DFT results

compound & space group & functional & calculated band-gap energy [eV] & experimental value \\
\hline
MoP & P63/mmc & HSE12s & 0.00 & MoP (P-6m2): band gap 0 eV (a metal, no gap) \\
monoclinic Sr$_{2}$Zn$_{2}$In$_{3}$Ga$_{3}$ & C2 & DFT (LDA) & 0.00 & - \\
monoclinic Pb$_{3}$SSe$_{2}$ & C2/m & hybrid DFT (HSE06) & 0.79 & - \\
tetragonal CuBe$_{7}$B$_{2}$ & P4mm & DFT (r2SCAN) & 0.00 & - \\